* Li2HgSe (Fm-3m): GW (G₀W₀@HSE06) computed energy band gap 0.15 eV
* CoNi (P-6m2): r²SCAN m(Co) 1.98 Bohr magnetons, m(Ni) 0.79 Bohr magnetons; vs experiment: CoNi (alloy, Fm-3m): ordered moment 1.8 μB (for Co, neutron diffuse scattering); CoNi (Fm-3m): ordered moment 0.6 μB (for Ni, neutron diffraction)
* PtGe2Te2Se2 (C2/m): HSE computed Eg (monolayer) 1.40 eV
* RbPd2F5 (Imma): r²SCAN and HSE06 ν of the strongest IR band 508 cm-1, integrated molar absorption coefficient of the strongest IR band 486 km/mol, total integrated IR intensity 1551 km/mol, maximum polar-mode LO frequency ωLO 574 cm-1
* ScMg5 (Cmmm): r²SCAN plasma frequency 5.19 eV, rms electron group velocity at EF 6.40 ×10⁵ m/s, λ × ρ0 12.3 ×10⁻¹⁶ Ω m², lowest plasma frequency ωp 4.77 eV, maximum plasma energy ħω_p 5.71 eV, figure of merit ρλ along the optimal transport axis 10.3 ×10⁻¹⁶ Ω m²
* TeN2 (Fd-3m): MS2 N(E) within ~0.2 eV of EF 0.412 states/eV per atom
* LaAgPdAu (Pmmm): TPSS formation energy -0.40 eV atom⁻¹
* TlNpBr5 (C2/c): r²SCAN+rVV10 shifted to the HSE06 gap RI at 589 nm (20° from the c axis) 2.03, n (E ∥ b, λ = 589 nm) 2.14, index of refraction at 589 nm along a principal axis tilted 44° from a 2.17
* Co4Pt2Cu3Ni3 (Pmm2), 1/1 superlattice: GGA-PBEsol mean interatomic distance between copper and its 12 nearest neighbouring atoms 2.539 Å
* Ca2Ta2O7(100)/ZnAs(100) stack: r²SCAN+rVV10 interfacial work of separation 0.869 J/m^2, shortest interatomic distance across the interface 2.01 Å, interface dipole -0.0373 eV
* Ca11Al14O32 (C2), neutral O vacancy, O-rich chemical potential, lattice site 4c, frac. coords. [0.22, 0.3, 0.63]: r²SCAN formation energy E_f 5.96 eV
* InSb2Te (P4/mmm): r²SCAN+rVV10 Vzz at the In nucleus -7.11 ×10²¹ V/m², asymmetry parameter η of the In EFG tensor 0.00, magnitude of e²qQ/h at the In site 133 MHz, highest nuclear quadrupole resonance frequency of indium 22.1 MHz, Vzz at the Te nucleus 20.6 ×10²¹ V/m², asymmetry parameter η of the Te EFG tensor 0.00
* MgZn2BeO4 (I-42m): HSE electronic part of the relative permittivity (εel) 3.30, refractive index 1.82, linear birefringence 0.007, reflectivity below the band gap 0.084, clamped-ion polarisability 8.57 Å³ per formula unit
* RbTlZrS3 (P21/m): HSE computed energy band gap 1.93 eV
* shandite-type Pd3Pb2S2: r²SCAN density of states at the Fermi level with spin-orbit coupling 0.28 per eV per atom
* KHgRu2O8 (P-1): r²SCAN CBM effective mass 3.60 mₑ
* RbMgVCl6 (C2): HSE largest sphere-integrated V moment magnitude 1.75 Bohr magnetons
* B19 TiAu martensite: r²SCAN average net Bader charge per Ti atom 1.32 e, average net Bader charge per Au atom -1.32 e
* MnFe2Ni3 (Amm2), (010) surface, d_slab = 3.4 Å: LDA N(E) within ~0.2 eV of EF 1.146 states/eV per atom, spin polarization near EF -64.02 %, maximum local spin moment 3.985 Bohr magnetons
* VWAs4 (Cm): r²SCAN shear modulus 97.8 GPa, modulus of elasticity 237 GPa, Poisson's ratio σ 0.21, theoretical density 8.91 g/cm³, B 138 GPa, elastic anisotropy (universal index) 0.20
* ZnTi(BO3)2 (P21/c): HSE computed energy band gap 4.39 eV
* ZnTe (P63mc), Li on Zn's site, site 2b at 1/3 2/3 0.38, in the growth that favours it most: r²SCAN+rVV10 with HSE06 band edges formation energy for EF in the middle of the band gap -0.21 eV
* Ca3Th2PuAs6 (C2/m): r²SCAN+rVV10 energy above the convex hull 10 meV per atom, E_coh 4.95 eV atom⁻¹, theoretical density 6.61 g/cm³, energy of formation including the spin-orbit interaction -1.510 eV atom⁻¹
* delafossite AgFeO2 (R-3m): r²SCAN+U shear modulus 41 GPa, modulus of elasticity 112 GPa
* SrTiGeO5 (P2_1/c), CB electrons: HSE06 + SOC (PF/τ)_max (300 K, abs(S) ≥ 100 μV/K) 8.2 ×10¹⁰ W/(m K² s)
* NaLi6Pb8Cl24 (C2), (100) surface: r²SCAN surface energy 0.07 J/m^2
* Re(0001)/BaNiO3(10-10) stack: r²SCAN+rVV10 (remark: this method failed a lab check: work of separation) interfacial work of separation 1.66 J/m^2
* La8CoNi2Ir (P2/m): r²SCAN magnitude of e²qQ/h at the Ni site 31.3 MHz, highest nuclear quadrupole resonance frequency of nickel 16.6 MHz
* NbPdCu4 (F-43m): r²SCAN formation energy -0.10 eV atom⁻¹
* SrY3S4 (Cmmm): r²SCAN real dielectric function ε1(633 nm) -4.2, imaginary part of the relative permittivity at 633 nm 1.3
* C2H18CdN2O12S2 (P-1): r²SCAN+rVV10 electron density-of-states effective mass 0.84 mₑ, conduction band effective density of states Nc at room temperature 1.9e+19 cm^-3, gap to the next-higher conduction band 2.19 eV, valence-band hole effective mass 8.0 mₑ, DOS effective mass m*_DOS (holes) 9.1 mₑ, NV (300 K) 6.9e+20 cm^-3
* BaZn2As2 (P-3m1): r²SCAN mean atoms-in-molecules (AIM) basin volume for Ba 27.0 Å³, mean atoms-in-molecules (AIM) basin volume for Zn 16.2 Å³, mean atoms-in-molecules (AIM) basin volume for As 30.6 Å³